Computed values

MgMn5SSe5 (Cm), in the Ca5MgSSe5 lattice by r²SCAN → highest spin magnetic moment among all atomic sites 4.622 Bohr magnetons
AgCsNpS3 (Cmcm), ε_biax = +3.6% in the (001) plane by r²SCAN → highest spin magnetic moment among all atomic sites 3.186 Bohr magnetons
LaNiO4Sr (I4mm), (100) slab, 3.8 Å thick film by HSE12 → highest spin magnetic moment among all atomic sites 0.982 Bohr magnetons
Ba3Ge4Ni2O14 (C2) by r²SCAN → highest spin magnetic moment among all atomic sites 1.800 Bohr magnetons
CaCoF5 (Immm) by GGA-PBEsol (remark: doubtful: it relaxed to a cell whose proportions differ from the given one's by over 8%) → highest spin magnetic moment among all atomic sites 2.917 Bohr magnetons
Ag2MnS4Sn (I-42m) by r²SCANh → highest spin magnetic moment among all atomic sites 4.457 Bohr magnetons
rhombohedral BiFeO3 (R3c) by WC → highest spin magnetic moment among all atomic sites 3.596 Bohr magnetons; vs measured: ordered moment = 3.8 μB (for Fe, approximate)
Sm4SbSe3 (I4/mmm), -3% biaxial strain in the (001) plane, other dimensions held by HISS (remark: doubtful: the cells may be in different spin or electronic states, so their differences needn't come from the stated change) → highest spin magnetic moment among all atomic sites 5.802 Bohr magnetons
CrLi2O4Rb (I-42m), AFM, alternating (101) planes by LDA+U → highest spin magnetic moment among all atomic sites 1.016 Bohr magnetons
monoclinic wolframite-type CuWO4 (P2/c), +3% biaxial strain in the (010) plane by GGA-PBEsol (remark: not the ground state) → highest spin magnetic moment among all atomic sites 0.603 Bohr magnetons; vs measured: unstrained CuWO4 (P-1): ordered moment = 0.67 μB (for Cu)
Hf2O6U (C2/m) by OFR2 → highest spin magnetic moment among all atomic sites 1.955 Bohr magnetons
AuF6Ir (R-3) by TM → highest spin magnetic moment among all atomic sites 0.877 Bohr magnetons